DFT results

ClO2BF4 (Cc); r2SCAN+rVV10; density: 2.57 g/cc; E_hull (compound itself excluded from the hull): -36 meV/atom; cohesive energy per atom: 3.82 eV atom⁻¹
AlInMgO4 (C2/m); r2SCAN meta-GGA; heat of formation: -2.69 eV atom⁻¹
NaNCO (R3m); DFT (PBEsol) (remark: without LO-TO splitting); highest Γ-point phonon frequency: 2268 cm⁻¹
K5SbS4Cl2 (Amm2); DD-r2SCANH with spin-orbit coupling; calculated band gap Eg: 5.02 eV
ScAgSe2 (R3m); DFT (PBE); atomic volume: 24.2 Å³ per atom
Zn2SeBr2 (P-4m2); HSE06+D3; calculated smallest valence-to-conduction band separation at the same k-point: 3.30 eV; density: 4.78 g/cc; E_hull (compound itself excluded from the hull): 6 meV/atom
In4Pt4Mg (R-3m); r2SCAN meta-GGA; heat of formation: -0.63 eV atom⁻¹
scheelite-type NaO4I; DFT (PBEsol); heat of formation: -0.73 eV atom⁻¹; vs experiment: formation enthalpy = -429.3 kJ/mol (298.15 K)
calcite (CaCO3), +1.6% biaxial strain in the (0001) plane; PW91; strain energy: 2.540 meV/atom; average in-plane normal stress (+ tensile, − compressive): 2.003 GPa
ThBaO3 (R-3c); HSE06 hybrid DFT; calculated smallest valence-to-conduction band separation at the same k-point: 5.22 eV
WMoSSe3 (Pmn21), V substituting for Mo, 1 in 4; rVV10 (remark: doubtful); net spin magnetization integrated over the cell: 0.234 μ_B; largest on-site spin moment: 0.115 μ_B
TlCaCl3 (Pnma); r2SCAN+rVV10; density: 4.10 g/cc; E_hull (compound itself excluded from the hull): 8 meV/atom; cohesive energy per atom: 3.88 eV atom⁻¹; vs experiment: TlCaCl3 (phase not stated): density = 3.77 g/cm³
MgBe2As2 (P-3m1); a calculation of effective masses (r2SCAN on HSE06's structure, without spin-orbit coupling); mh* along the lightest direction: 0.46 m_0; effective hole mass mh* along the direction of largest mass: 1.26 m_0; separation ΔE between the top valence band and the next lower band at the hole band edge: 0.00 eV; smallest vertical gap to the next band up among states near the conduction band edge: 4.67 eV; smallest energy separation to the next band among states near the valence band maximum: 0.00 eV
MnBO3 (C2/c); r2SCAN+U; calculated band gap Eg: 0.58 eV
kotulskite (PdTe) (P63/mmc); DFT (PBEsol); electronic density of states near the Fermi level (within about 0.2 eV): 0.532 states/eV per atom; ħω_p (directional average): 5.930 eV; ħω_p,ab: 5.408 eV; ħω_p,c: 6.855 eV; bulk resistivity × MFP, directional mean: 9.390 10⁻¹⁶ Ω m²; ab-plane ρ × λ: 11.66 10⁻¹⁶ Ω m²
cubic SrF2 (Fm-3m); DFT (PBEsol); frequency of the lowest Γ-point optical mode (negative values denote imaginary frequencies): 216.5 cm⁻¹; direction-averaged lattice contribution to the thermal conductivity at 300 K: 8.571 W m-1 K-1; orientation-averaged phonon thermal conductivity at 300 K for isotopically pure material: 8.583 W m-1 K-1; vs experiment: thermal conductivity = 0.1 W/(cm K)
α-GaGeTe; r2SCANh; atomic volume: 28.5 Å³ per atom
SrNH (Pnma); r2SCAN+rVV10; heat of formation: -0.84 eV atom⁻¹
Cu2STe (P4mm), two-dimensional crystal, 3 layers; PBE+D3(BJ); electronic density of states near the Fermi level (within about 0.2 eV): 0.643 states/eV per atom
CdSiP2 (Pna21); r2SCAN, of the electrons alone, at long wavelengths; refractive index (RI): 3.082; birefringence: 0.045; vs experiment: CdSiP2 (I-42d): refractive index = 3.16 (at 1067 nm, in the basal plane, quoted index for the OPO signal beam); CdSiP2 (chalcopyrite, I-42d): size of the birefringence = 0.05 (at 1000 nm)
Bi2LuO4I (P4/mmm); Boltzmann equation in r2SCAN; lattice thermal conductivity (κxx + κyy + κzz)/3 at 300 K (r2SCAN, BTE): 4.80 W m-1 K-1
YCo2B2 (I4/mmm); r2SCAN meta-GGA; flat-surface solar absorptance: 48 %; −ε1/ε2 at 633 nm: 0.00; reflectivity at 633 nm: 51 %; reflectance contrast between polarisations at 633 nm: 0 points; median-to-maximum ratio of the plasma frequencies along the three principal axes: 0.77
TiNaCl5 (P1); r2SCAN+U; density: 1.91 g/cc; E_hull (compound itself excluded from the hull): 27 meV/atom
Al5In3Be4S16 (Pm); r2SCAN meta-GGA; clamped-ion dielectric permittivity ε(∞): 6.16; lowest zone-center optical phonon frequency: 69 cm⁻¹; maximum zone-center phonon frequency with LO-TO splitting: 647 cm⁻¹
AlCoH6 (R-3); r2SCAN meta-GGA; density: 2.80 g/cc; cohesive energy per atom: 2.72 eV atom⁻¹
Al2AsSb (R3m), neutral antisite As on the Sb sublattice (As_Sb), 28-atom cell, from the pure elements; DFT (PBE); defect formation energy: -0.71 eV
In (I4/mmm), at 2 GPa; DFT-LDA; atomic volume: 23.7 Å³ per atom; vs experiment: In (I4/mmm) at ambient pressure: volume = 25.49 Å³/atom (diffraction)
CaB2O4 (Imm2), no spin; r2SCAN meta-GGA; heat of formation: -2.89 eV atom⁻¹; vs experiment: CaB2O4 (Pbcn): formation enthalpy = -2030.9 kJ/mol, or -3.007 eV/atom (single crystal, 298 K)
Ir2OsRu (R-3); r2SCAN meta-GGA; shear modulus of elasticity: 242 GPa; Young's modulus E: 599 GPa
Ag2TaTi (P-6m2); DFT (PBEsol); frequency of the lowest Γ-point optical mode (negative values denote imaginary frequencies): 61.40 cm⁻¹
InKTe2 (I4/mcm), on the lattice of TlInTe2; DFT (PBEsol); mean nearest-neighbor separation: 2.999 Å; mean K-site bond distance (CN = 10): 3.558 Å
L10 FeNi (P4/mmm); PET-OMat-S (machine-learned potential); frequency of the lowest Γ-point optical mode (negative values denote imaginary frequencies): 203.2 cm⁻¹